{"compound": "La3NiFeS7", "space_group": "P63", "method": "r2SCAN meta-GGA", "bulk over shear modulus": 2.22, "longitudinal sound speed [km/s]": 4.35, "transverse sound speed [km/s]": 2.31, "mean sound speed [km/s]": 2.58, "Debye temperature [K]": 272, "minimum lattice thermal conductivity [W/(m K)]": 0.63}
{"compound": "monoclinic V2S3O12", "space_group": "#15", "method": "r2SCAN+U", "mean electron effective mass [electron masses]": 5.20}
{"compound": "Ti2CS MAX phase", "method": "r2SCAN0", "isotropic shear modulus [GPa]": 143, "isotropic Young's modulus [GPa]": 347, "isotropic Poisson's ratio": 0.215, "elastic constant C11 [GPa]": 361, "elastic constant C12 [GPa]": 132, "elastic constant C13 [GPa]": 107, "observed": "shear modulus 128 GPa (hexagonal MAX phase, polycrystal, 298 K, sound velocities), Young's modulus 316 GPa (polycrystal), Poisson's ratio 0.16 (ultrasonic pulse-echo sound velocities)"}
{"compound": "Ba2Cu2PuSe5", "space_group": "C2/m", "method": "r2SCAN+rVV10", "nearest neighbours (Cu–Se) [Å]": 2.42, "nearest neighbours (Pu–Se) [Å]": 2.82, "nearest neighbours (Ba–Se) [Å]": 3.18}